Formula; Symmetry; Functional; Volume [Å³/atom]; lab value
rocksalt LaS; -; HSEsol; 24.5; volume 25.08 Å³/atom (diffraction)
Al35N36H3; P3m1; r2SCAN; 10.2; -